AM05 run on Ag₂GeTe₃ (space group #36), in the unit cell of Ag₂SiTe₃ (remark: doubtful: the gap is so narrow that the bands may be crossed or inverted) finished: theoretical bandgap = 0.1 eV; vs lab value: unstrained Ag2GeTe3 (phase not stated): band gap 0.25 eV (electrical)
HSE06 hybrid DFT run on SrPt₃P (space group #107), in the unit cell of CaPt₃P finished: theoretical bandgap = 0.0 eV; vs lab value: unstrained SrPt3P (P4/nmm): band gap 0 eV (a metal, no gap)
HSE06 hybrid DFT run on Sr₂PtLi (space group #160) finished: theoretical bandgap = 0.0 eV
r2SCANh run on high-temperature LaBO₃ finished: theoretical bandgap = 6.0 eV
HSE06 hybrid DFT run on Cu2MgIn2S5 (space group Cm) finished: theoretical bandgap = 1.3 eV
HISS run on CaTiH₄ (space group #166), in the unit cell of SrTiH₄ finished: theoretical bandgap = 0.0 eV
HSE06 hybrid DFT run on MnAu₇In₂Sb₂ (space group #139) finished: theoretical bandgap = 0.0 eV
r2SCAN meta-GGA run on LaTiAs (space group #129) finished: theoretical bandgap = 0.0 eV
TM run on ordered In₀.₅Al₀.₅P₀.₅As₀.₅ (space group #9) finished: theoretical bandgap = 1.5 eV
GW (G₀W₀@r2SCAN) run on MgLa2Te4 (space group R-3m) finished: theoretical bandgap = 2.1 eV
B1WC run on Ga2O3 (space group R3m), -1.5% biaxial strain in the (0001) plane finished: theoretical bandgap = 3.7 eV; vs lab value: unstrained Ga2O3 (C2/m): band gap 4.9 eV (direct)
MVS run on InAl₂P₃ (space group #156), +1% (0001) biaxial strain, out-of-plane dimension fixed finished: theoretical bandgap = 1.9 eV
HSE06 hybrid DFT run on Mg₂SeBr₂ (space group #166) finished: theoretical bandgap = 4.0 eV
HSE06 hybrid DFT run on Rb₂AuBi (space group #63) finished: theoretical bandgap = 1.5 eV
HSE06 hybrid DFT run on W5Ta (space group P4/mmm), +2% biaxial strain in the (001) plane finished: theoretical bandgap = 0.0 eV
HSE06 hybrid DFT run on Ra₂SnO₄ (space group #139) finished: theoretical bandgap = 3.8 eV
PBEsol+DMFT run on ScZrV2Bi2 (space group I4mm), on the lattice of ScZrV2Sb2 finished: theoretical bandgap = 0.0 eV
r2SCAN+rVV10 run on NbCrN (space group #129), ε_[110] = +0.5%, uniaxial finished: theoretical bandgap = 0.0 eV
HSE06 hybrid DFT run on GaP (space group #205), in the unit cell of GaAs finished: theoretical bandgap = 0.6 eV; vs lab value: unstrained GaP (phase not stated): band gap 2.26 eV (near room temperature)
HSE06 hybrid DFT run on ZnTa₂N₄ (space group #227) finished: theoretical bandgap = 1.1 eV
HSE06 hybrid DFT run on NaCl-type BaSe finished: theoretical bandgap = 2.8 eV; vs lab value: band gap 3.6 eV
HSE06 hybrid DFT run on ordered Mg₀.₅Cd₀.₅Se₀.₂₅Te₀.₇₅ (space group #42) finished: theoretical bandgap = 2.2 eV
HSE06 hybrid DFT run on Ca₇NbSi₂N₉ (space group #11) finished: theoretical bandgap = 3.2 eV
r2SCAN meta-GGA run on Nb₄O₅ (space group #137) finished: theoretical bandgap = 0.3 eV
r2SCAN meta-GGA run on ScMgZrZn (space group #99) finished: theoretical bandgap = 0.0 eV
RS-DDH run on C₂₀H₁₉NO₄ (space group #2), -1.2% isotropic strain within the (010) plane finished: theoretical bandgap = 3.9 eV
r2SCAN meta-GGA run on Zr₂MoAl₃ (space group #166) finished: theoretical bandgap = 0.0 eV
HSE06 hybrid DFT run on Hf₂Ta₂CN₃ (space group #47) finished: theoretical bandgap = 0.0 eV
HSE06+D3 run on GeSi₂Te₅ (space group #14) finished: theoretical bandgap = 1.0 eV
HSE06 hybrid DFT run on Li₄CdO₃ (space group #166) finished: theoretical bandgap = 4.1 eV
HSE06 hybrid DFT run on C₁₆H₁₂Cl₂O₄ (space group #2) finished: theoretical bandgap = 4.4 eV
HSE06 hybrid DFT run on BiPO₄ (space group #62) finished: theoretical bandgap = 5.1 eV; vs lab value: BiPO4 (phase not stated): band gap 3.7 eV